Task: estimate the DFT-PBE result for the (11-20) AuCu surface [P-6m2] (film thickness 4.3 Å).
Answer: computed band-gap energy 0.0 eV

Q: What does PBE, from the optical spectrum give for B2 YPd (wavelength: 633, thickness: 10)?
A: The free-carrier plasma energy is 6.23 eV.

Q: What does PET-MAD-S 1.6 (machine-learned potential) give for Hg4SSeTe2 [Cm]?
A: The GH is 12.25 GPa, the Young's modulus E in the Hill approximation is 33.53 GPa, the Voigt-Reuss-Hill Poisson ratio ν_VRH is 0.369, the longitudinal wave velocity of the polycrystalline aggregate is 2.771 km s⁻¹, the transverse wave speed cT in a polycrystalline solid is 1.264 km s⁻¹ and the Debye temperature from elastic constants is 134.1 K.

Task: estimate the PBE+D3 result for SrGaSnH [P3m1] ([0001] axis strained uniaxially by +3%).
Answer: computed band-gap energy 0.4 eV

Task: estimate the DFT-PBEsol result for MoP [P-6m2] (at 4 GPa) (remark: without LO-TO splitting).
Answer: highest Γ-point phonon frequency 424 1/cm
When MoP (P-6m2) at ambient pressure is measured, the highest zone-centre phonon is 409 cm⁻¹ (single crystal, Raman at room temperature).

Task: estimate the DFT-r2SCAN result for Y3Ir4Zn7 [Immm].
Answer: formation enthalpy -0.5 eV/atom

Q: What does DFT-r2SCAN give for a substitutional Pt impurity at the Rh site in YRh2Si2 [I4/mmm] (1 of 10 replaced)?
A: The cell parameter a is 4.040 Å, the lattice constant c is 9.982 Å, the average nearest-neighbor distance at the 4-coordinate dopant site is 2.440 Å and the relative change in volume per atom is 0.200 %.

Q: What does r2SCAN+D4 give for Ge2Cl [P-3m1]?
A: The m*_DOS,e is 0.43 mₑ, the smallest splitting between the lowest and next conduction bands near the conduction band minimum is 0.21 eV, the m*e along the lightest axis is 0.08 mₑ, the splitting between the lowest and next conduction bands at the conduction band minimum is 0.21 eV, the hole density-of-states effective mass is 1.25 mₑ and the closest approach in energy of the top valence band to the next lower band around the VBM is 0.00 eV.

Task: estimate the r2SCAN+D3(BJ) result for AlB4N3P2 [Cm].
Answer: cell parameter a 7.797 Å, b lattice parameter 6.879 Å, lattice constant c 4.944 Å, mass per unit volume 2.296 g/cm3, average nearest-neighbor distance ⟨dNN⟩ 1.568 Å and conventional unit cell angle β 108.2 deg

Q: What does DFT-PBE give for NbTi3Si2Ge2 [Pm]?
A: The formation enthalpy is -0.4 eV/atom.

Q: What does r2SCAN+U give for Ra5Ni5F29 [P1] (remark: the magnetic order is undecided)?
A: The highest magnetic moment on any atom is 0.88 μB, the magnetization is 0.02 T and the energy of the lowest non-ferromagnetic order relative to the ferromagnetic state is 0.0 meV per magnetic atom.

Task: estimate the DFT-PBE result for D022 TiAl3 [I4/mmm] (remark: without LO-TO splitting).
Answer: highest Γ-point phonon frequency 344 1/cm

Task: estimate the DFT-r2SCAN result for KBaSiP2 [Fmmm].
Answer: magnetization M 0.0 μB/atom

Q: What does DFT-PBEsol give for LaGaSiO [P4/nmm]?
A: The mass per unit volume is 5.63 g/cm3 and the density of states at the Fermi level is 0.13 per eV per atom.

Q: What does r2SCAN+rVV10 give for RbKSe [F-43m]?
A: The incompressibility is 17 GPa.

Task: estimate the DFT-r2SCAN result for Be2B2O3 [I41/amd].
Answer: mass per unit volume 3.01 g/cm3, E_hull (compound itself excluded from the hull) 402 meV per atom and energy of cohesion 6.01 eV/atom

Task: estimate the DFT-r2SCAN result for Ti2MoSn [Fm-3m].
Answer: mass per unit volume 7.58 g/cm3, energy of cohesion 4.84 eV/atom and density of states at the Fermi level 0.31 per eV per atom

Task: estimate the DFT-PBE result for Pd5Pt4Pb [Cmmm].
Answer: mass per unit volume 15.59 g/cm3, energy of cohesion 4.46 eV/atom and density of states at the Fermi level 1.62 per eV per atom

Q: What does DFT-HSE06 give for M'-YTaO4 [P2/c]?
A: The atomic volume is 12 Å³/atom.
Measurements on it find a volume of 12.25 Å³/atom (diffraction).

Task: estimate the DFT-r2SCAN result for MgAl2Te4 [Fd-3m].
Answer: high-frequency dielectric constant ε∞ 8.11

Q: What does PET-OMAD-S (machine-learned potential) give for ordered YSb0.75P0.25 [Pm-3m]?
A: The incompressibility is 65 GPa.

Task: estimate the DFT-r2SCAN result for LaSi2Ge2 [P-3m1].
Answer: elastic constant C33 117.8 GPa, elastic constant C44 61.89 GPa, orientationally averaged unscreened plasma frequency 5.419 eV, in-plane Drude plasma frequency 5.639 eV, bare c-axis plasma frequency ωp,c 4.951 eV and ρ × λ (directional average) 12.15 10⁻¹⁶ Ω m²

Q: What does DFT (LDA) give for Na [Im-3m] (started as bcc)?
A: The atomic volume is 33 Å³/atom.
In experiments on it, the volume is 39.49 Å³/atom (293 K, diffraction).

Q: What does DFT-r2SCAN give for BaSi [Cmcm]?
A: The atomic volume is 32 Å³/atom.
Experimentally, it has a volume of 30.97 Å³/atom (diffraction).